Computed values

formula; symmetry; case; lab value; functional; formation energy [eV/atom]
KGaS2; #122; -; -; PBE; -1.02
Cu2MgZrO4; P2/m; -; -; r2SCANh; -2.31
La2Ge2S; #166; -; -; r2SCAN+rVV10; -1.44
Bi2O2Se; #12; -; Bi2O2Se (I4/mmm): formation enthalpy = -438 kJ/mol (at 298 K, from decomposition pressures); r2SCAN+rVV10; -1.03
Ba2Be2HfO6; Immm; -; -; r2SCAN; -3.21
PtSiS; #14; -; -; r2SCAN; -0.81
monoclinic RuP4; -; treated as non-magnetic; -; r2SCAN; -0.51
CaMg7Te16O40; #16; -; -; HSEsol; -1.56